## ZnBeTe2 (space group Pmn21), tellurium antisite on the zinc site, in the growth environment that most promotes this defect
r²SCAN+rVV10 with HSE06 band edges results
defect formation energy at the valence band maximum (q = +2): 1.68 eV
defect formation energy at the valence band maximum (q = +1): 1.86 eV
defect formation energy at the valence band maximum (q = 0): 2.40 eV
defect formation energy at the valence band maximum (q = -1): 3.84 eV
defect formation energy at the valence band maximum (q = -2): 5.54 eV

## CaLaMgSbO6 (space group Pc)
a hybrid's calculation of manganese's light (HSE06 ΔSCF on r²SCAN+U's structure, scaled to measurement) results
Mn²⁺ emission energy: 1.857 eV